In the lab, GeP (C2/m) shows a band gap of 0.9 eV. tetragonal germanium monophosphide (#84) was studied in G0W0 from r2SCAN, where its least direct gap by G0W0 from r2SCAN equals 1.50 eV and its excess of the least direct gap over the band gap by G0W0 from r2SCAN equals 0.72 eV.
monoclinic MgZnSi2N4 (#7) (start: r²SCAN) was studied in G0W0 from r2SCAN, where its least direct gap by G0W0 from r2SCAN equals 6.03 eV and its excess of the least direct gap over the band gap by G0W0 from r2SCAN equals 0.54 eV.
Within G0W0 from r2SCAN, tetragonal AgMg2GaTe4 (silver magnesium gallium telluride) (#121) is found to have a least direct gap by G0W0 from r2SCAN of 2.57 eV and an excess of the least direct gap over the band gap by G0W0 from r2SCAN of 0.00 eV.
monoclinic Cs2GaTaSe4S (#5) (start: r²SCAN) was studied in G0W0 from r2SCAN, where its least direct gap by G0W0 from r2SCAN equals 1.41 eV and its excess of the least direct gap over the band gap by G0W0 from r2SCAN equals 0.00 eV.
tetragonal LiSr2Nb3O10 (lithium strontium niobium oxide) (#119) was studied in G0W0 from r2SCAN, where its least direct gap by G0W0 from r2SCAN equals 3.90 eV and its excess of the least direct gap over the band gap by G0W0 from r2SCAN equals 0.50 eV.